Calculated properties

In the lab, CdSe (P63mc) shows a volume of 28.05 Å³/atom (diffraction). wurtzite CdSe (P63mc) was studied in DFT (PBEsol), where its V/N equals 28.3 Å^3/atom.
ScOI (P4/nmm) was studied in r²SCAN+D4, where its V/N equals 21.1 Å^3/atom.
Within DFT (r2SCAN), CsPt<sub>2</sub>P<sub>2</sub> (cesium platinum phosphide) (I4/mmm) is found to have a V/N of 24.6 Å^3/atom.
K<sub>3</sub>RuO<sub>4</sub> (potassium ruthenium oxide) (P-1) was studied in DFT (r2SCAN), where its V/N equals 17.1 Å^3/atom.